Simulation summary

When K$_{2}$Np(PO$_{4}$)$_{2}$ in P-3, trigonal is calculated with r2SCAN+U, the cell volume per atom is 16.9 A^3/atom. We ran r2SCAN+rVV10 on C$_{14}$H$_{16}$N$_{6}$O$_{2}$ in Cc, monoclinic and found that its cell volume per atom is 9.3 A^3/atom. We ran r2SCAN+D3(BJ) on Sn$_{2}$TeSe$_{6}$ in P-31m, trigonal and found that its cell volume per atom is 26.9 A^3/atom. We ran DFT-r2SCAN on Pd$_{3}$Ag$_{3}$Au$_{2}$ in Immm, orthorhombic and found that its cell volume per atom is 16.4 A^3/atom. When orthorhombic CaCl2 in Pnnm is calculated with DFT-r2SCAN, the cell volume per atom is 28.1 A^3/atom. In experiments on CaCl2 (Pnnm), the volume is 28.09 Å³/atom (diffraction). We ran DFT-r2SCAN on Ag$_{2}$CdGeSe$_{3}$Te in Cm, monoclinic and found that its cell volume per atom is 27.8 A^3/atom. We ran r2SCAN+rVV10 on TlCaBr$_{3}$ (thallium calcium bromide) in Cmcm, orthorhombic and found that its cell volume per atom is 31.7 A^3/atom. When ordered V$_{2}$Ir$_{3}$Al$_{0.5}$In$_{0.5}$ in I4/mmm, tetragonal is calculated with DFT-PBEsol, the cell volume per atom is 14.0 A^3/atom. We ran DFT-PBEsol on Pb$_{2}$CdH$_{6}$ in I4/mmm, tetragonal and found that its cell volume per atom is 12.0 A^3/atom. When C$_{10}$H$_{12}$Nd$_{2}$O$_{14}$ in P-1, triclinic is calculated with r2SCAN+rVV10, the cell volume per atom is 9.7 A^3/atom. Measurements on C10H12Nd2O14 (P-1) find a volume of 10.14 Å³/atom (291 K, diffraction). We ran DFT-PBEsol on YScInN$_{3}$ in P3m1, trigonal ((0001) in-plane biaxial strain of -2%) and found that its cell volume per atom is 12.3 A^3/atom. We ran DFT-HSE06 on Co3CuAl2 in P4mm (-1.5% biaxial strain in the (001) plane) and found that its cell volume per atom is 12.5 A^3/atom. We ran DFT-PBEsol on zinc-blende CdSe in F-43m (+1.5% uniaxial strain along [111]) and found that its cell volume per atom is 28.4 A^3/atom. In the lab, unstrained CdSe (P63mc) shows a volume of 28.05 Å³/atom (diffraction). We ran DFT-r2SCAN on GdTaO4 in I41/a and found that its cell volume per atom is 12.8 A^3/atom. Experimentally, GdTaO4 (P2/c) has a volume of 12.61 Å³/atom (diffraction). When Ag2HgSnSTe3 in Cm (+0.8% biaxial strain in the (010) plane) is calculated with DFT-r2SCAN, the cell volume per atom is 31.6 A^3/atom. When α-diarsenic tritelluride (under uniaxial strain of -1.5% in the [001] direction) is calculated with r2SCAN+D3(BJ)+SOC, the cell volume per atom is 28.9 A^3/atom. Measurements on unstrained As2Te3 (C2/m) find a volume of 28.45 Å³/atom (diffraction). We ran PET-OMat-S (machine-learned potential) on Nb$_{3}$Mo$_{2}$Co in P4/mmm, tetragonal and found that its cell volume per atom is 16.2 A^3/atom. We ran DFT-r2SCAN on Y$_{2}$MnRh$_{3}$ in R-3m, rhombohedral and found that its cell volume per atom is 17.8 A^3/atom. When D022 NbPd$_{3}$ in I4/mmm, tetragonal ((001) in-plane biaxial strain of +1.2%) is calculated with SCAN, the cell volume per atom is 15.3 A^3/atom. Experiment gives unstrained NbPd3 (I4/mmm) a volume of 14.90 Å³/atom (diffraction). When MoP2 in Cmc21 (-1% biaxial strain in the (100) plane) is calculated with r2SCAN+rVV10, the cell volume per atom is 14.5 A^3/atom. When LiGaF$_{4}$ in Cmmm, orthorhombic is calculated with DFT-r2SCAN, the cell volume per atom is 10.4 A^3/atom. We ran DFT-HSE06 on HfW2O8 in P2/c and found that its cell volume per atom is 12.6 A^3/atom. When CuCd2GaSe4 in I-42m is calculated with r2SCAN+rVV10, the cell volume per atom is 24.8 A^3/atom. We ran DFT-r2SCAN on NeTa54 in P-4m2 (no spin) and found that its cell volume per atom is 18.0 A^3/atom. When Ba$_{3}$MgTe$_{4}$ in Pm-3m, cubic is calculated with SCAN+rVV10, the cell volume per atom is 40.2 A^3/atom. We ran r2SCAN+rVV10 on Sr$_{5}$In$_{2}$Bi$_{6}$ in Pbam, orthorhombic and found that its cell volume per atom is 35.4 A^3/atom. When V$_{9}$Mn$_{4}$Ru$_{11}$ in Cmmm, orthorhombic is calculated with DFT-r2SCAN, the cell volume per atom is 13.6 A^3/atom. We ran DFT-PBEsol on Ni$_{4}$GeTe$_{2}$ in R-3m, rhombohedral and found that its cell volume per atom is 16.7 A^3/atom. We ran DFT-r2SCAN on Gd(SeO$_{4}$)F in Pnma, orthorhombic and found that its cell volume per atom is 14.8 A^3/atom. We ran DFT-r2SCAN on CrFeCoSn in F-43m, cubic (remark: doubtful: the cells may be in different spin or electronic states, so their differences needn't come from the stated change) and found that its cell volume per atom is 14.1 A^3/atom. When K$_{3}$Ce$_{3}$PaS$_{8}$ in R-3m, rhombohedral is calculated with r2SCAN+rVV10, the cell volume per atom is 29.6 A^3/atom. We ran DFT-r2SCAN on Ti3V2B6 in Cmmm and found that its cell volume per atom is 9.4 A^3/atom.